Task: estimate the r2SCAN result for Bi substituting for S (site 3 of 3) in CdS (R3m) (1 in 12).
Answer: energy of substitution 3.14 eV

Task: estimate the PBEsol result for Ba2TcO4 (I4/mmm) (on the lattice of Sr2TcO4).
Answer: R(589 nm) 6.279 %, n at 589 nm 1.654, 589 nm extinction coefficient 0.126, n at 193 nm 2.506 and 193 nm extinction coefficient 0.813

Q: What does r2SCAN give for NaSi (C2/c)?
A: The cell volume per atom is 23.4 A^3/atom.
In the lab, NaSi (C2/c) shows a volume of 24.23 Å³/atom (293 K, diffraction).

Task: estimate the r2SCAN with HSE06 band edges result for a vanadium dopant on a Hf site in orthorhombic Hf₂CuLaN₄ (#63).
Answer: N_unpaired (q = +1) 0.00 and N_unpaired (q = 0) 1

Task: estimate the r2SCAN+rVV10 result for Sr2AgBiS4 (P2/m).
Answer: avg. Bader vol. (Ag) 20.4 Å3, avg. Bader vol. (Sr) 18.4 Å3, avg. Bader vol. (Bi) 22.0 Å3 and avg. Bader vol. (S) 29.5 Å3

Task: estimate the HSE06 result for the (10-11) surface of Ba2LaSbO6 (R-3) (ending in half a plane of La over O, from the bulk band edges).
Answer: surface ionization potential (IP) 3.86 eV

Q: What does r2SCAN give for orthorhombic InAgLa₂S₅ (#36)?
A: The max. longitudinal piezo coefficient e is 0.71 C/m2, the largest longitudinal piezoelectric modulus d is 11.7 pC/N, the max. shear d coefficient is 18.4 pC/N, the abs(dh) is 2.0 pC/N, the max. longitudinal piezo voltage constant g is 48.8 mV m/N and the square of the maximum thickness-mode electromechanical coupling factor is 2.2 %.

Task: estimate the r2SCAN result for rhombohedral Sn₂Ru₃S₂ (#166).
Answer: 4d orbital population per Ru atom (occupied states) 7.3, centroid of the occupied Ru 4d PDOS (EF = 0) -2.43 eV, 5s orbital population per Sn atom (occupied states) 1.4, centroid of the occupied Sn 5s PDOS (EF = 0) -7.63 eV, 5p orbital population per Sn atom (occupied states) 2.3 and centroid of the occupied Sn 5p PDOS (EF = 0) -3.50 eV

Task: estimate the r2SCAN+rVV10 shifted to the HSE06 gap result for stannite SnCdAg₂S₄.
Answer: n∞ 2.53, high-frequency relative permittivity 6.42, n at 589 nm 2.69, Δn (long-wavelength limit) 0.078, birefringence at 589 nm 0.264 and photon energy at which the direct absorption coefficient reaches 1 μm⁻¹ 1.33 eV

Q: What does r2SCAN give for orthorhombic InYO₃?
A: The static k value is 35.9.
Experimentally, InYO3 (hexagonal, P63cm) has a static permittivity of 10 (298 K, impedance analysis).

Q: What does r2SCAN give for orthorhombic Ga₄CuRhY₂ (#38)?
A: The product of resistivity and electron mean free path along the least favourable axis is 27.8 ×10⁻¹⁶ Ω m².

Q: What does r2SCAN + spin-orbit coupling give for CrB-type VB (Cmcm) (remark: The undoped crystal's own electrons and holes change the coefficient by 10 μV/K or more up to 10²¹ per cm³ at 300 K, up to 10²¹ at 600 K and up to 10²¹ at 900 K, and the second set's often at heavier doping and lower temperature too. Those values, of which some even have their sign reversed, hang on the overlap, and on giving electrons and holes the same relaxation time. r2SCAN can close a real gap. HSE06 gives these bands no gap)?
A: The thermopower of the undoped material at room temperature assuming DOS-proportional scattering is -6 μV K⁻¹, the thermopower of the undoped material at 600 K assuming DOS-proportional scattering is -8 μV K⁻¹ and the thermopower of the undoped material at 900 K assuming DOS-proportional scattering is -10 μV K⁻¹.